Computed values

K2PbO3 (Cmc21); HSE06+D3; volume: 17.7 Å³/atom [lab value: K2PbO3 (P63/mcm): volume 15.87 Å³/atom (diffraction)]
orthorhombic SnSiO₄ (Cmmm, no. 65); DD-RSH-CAM; theoretical band gap: 5.74 eV